We ran DFT (PBE) on WRu₂Al in Fm3̄m, no. 225 and found that its mean atomic volume is 14.4 Å^3/atom. We ran r2SCAN+rVV10 on Cs₂BeCo₂Te₄ in P4₂/nnm, no. 134 and found that its mean atomic volume is 31.6 Å^3/atom. When Ag2HgI4 in P-42m is calculated with DFT-LDA, the mean atomic volume is 32.8 Å^3/atom. Measurements on it find a volume of 36.41 Å³/atom (diffraction). When TiWN in P4/nmm, no. 129 is calculated with r2SCAN meta-GGA, the mean atomic volume is 12.0 Å^3/atom. We ran r2SCAN meta-GGA on RuPtAgTi in F4̄3m, no. 216 and found that its mean atomic volume is 15.3 Å^3/atom. When K2Mg2SbP in Imma is calculated with DFT (PBEsol), the mean atomic volume is 28.2 Å^3/atom. We ran r2SCAN+U on cubic perovskite strontium chromite in Pm3̄m, no. 221 and found that its mean atomic volume is 11.1 Å^3/atom. When Cs₃YF₆ in I4/mmm, no. 139 is calculated with r2SCAN meta-GGA, the mean atomic volume is 25.3 Å^3/atom. In the lab, it shows a volume of 23.21 Å³/atom (diffraction). We ran r2SCAN+rVV10 on LuCI in C2/m and found that its mean atomic volume is 22.9 Å^3/atom. When Mg4FeH6 in Cmmm is calculated with r2SCAN meta-GGA, the mean atomic volume is 9.6 Å^3/atom. We ran r2SCAN meta-GGA on ordered Cs₀.₂Na₀.₂Li₀.₆Cl in Pmc2₁, no. 26 and found that its mean atomic volume is 24.6 Å^3/atom. When V₃BrCl₅ in Cm, no. 8 is calculated with r2SCAN meta-GGA, the mean atomic volume is 21.8 Å^3/atom. We ran r2SCAN+rVV10 on Pt₃ZnAl₅ in I4̄m2, no. 119 and found that its mean atomic volume is 17.0 Å^3/atom. When LiMgAlH₆ in R3, no. 146 is calculated with r2SCAN meta-GGA, the mean atomic volume is 9.3 Å^3/atom. We ran DFT (PBE) on mercury difluoride (HgF₂) in I4/mcm, no. 140 and found that its mean atomic volume is 14.9 Å^3/atom. In the lab, HgF2 (Fm-3m) shows a volume of 14.17 Å³/atom (diffraction). When YBiO₄ in Fddd, no. 70 (non-spin-polarized) is calculated with r2SCAN+rVV10, the mean atomic volume is 12.7 Å^3/atom. We ran r2SCAN meta-GGA on orthorhombic zinc germanium dinitride and found that its mean atomic volume is 11.3 Å^3/atom. Experimentally, ZnGeN2 (Pna21) has a volume of 11.40 Å³/atom (diffraction). We ran r2SCAN meta-GGA on layered lithium cobalt dioxide in R3̄m, no. 166 (under 10 GPa) and found that its mean atomic volume is 7.6 Å^3/atom. In the lab, LiCoO2 (R-3m) at ambient pressure shows a volume of 8.06 Å³/atom (diffraction). When rock-salt RbI in Fm-3m (at 4 GPa) is calculated with DFT (PBE), the mean atomic volume is 41.8 Å^3/atom. In experiments on RbI (Fm-3m) at ambient pressure, the volume is 49.21 Å³/atom (diffraction). We ran r2SCAN meta-GGA on NiPd₄In₅ in P4/mmm, no. 123 and found that its mean atomic volume is 17.0 Å^3/atom. When KLaNb₄O₁₂ in Pccm, no. 49 is calculated with r2SCAN meta-GGA, the mean atomic volume is 13.8 Å^3/atom. We ran r2SCAN meta-GGA on TaTiMo in P3m1, no. 156 and found that its mean atomic volume is 16.7 Å^3/atom. We ran r2SCAN+rVV10 on Ni₂NbTe₂ in Pnma, no. 62 and found that its mean atomic volume is 19.9 Å^3/atom. When rock-salt SnAs in Fm-3m is calculated with DFT (PBE), the mean atomic volume is 24.4 Å^3/atom. We ran r2SCAN meta-GGA on LaCuH6 in R-3m and found that its mean atomic volume is 9.3 Å^3/atom. When LaYPd6 in Fm-3m is calculated with DFT (PBEsol), the mean atomic volume is 17.3 Å^3/atom. When ordered NaIn₀.₅Al₀.₅S₂ in I4̄, no. 82 is calculated with r2SCAN+rVV10, the mean atomic volume is 23.9 Å^3/atom. When Na₂PdTe₂ in Cmc2₁, no. 36 is calculated with r2SCAN meta-GGA, the mean atomic volume is 27.5 Å^3/atom. When MgGeN2 in R-3m (+1.5% biaxial strain in the (0001) plane) is calculated with PW91, the mean atomic volume is 10.0 Å^3/atom. We ran r2SCAN meta-GGA on BaIr₂In₉ in P6/mmm, no. 191 and found that its mean atomic volume is 24.9 Å^3/atom. Experimentally, it has a volume of 24.16 Å³/atom (293 K, diffraction). When YCuTe₂ in P3m1, no. 156 is calculated with r2SCAN meta-GGA, the mean atomic volume is 28.2 Å^3/atom. We ran revPBE on MoTaCN in P3m1, no. 156 and found that its mean atomic volume is 10.6 Å^3/atom.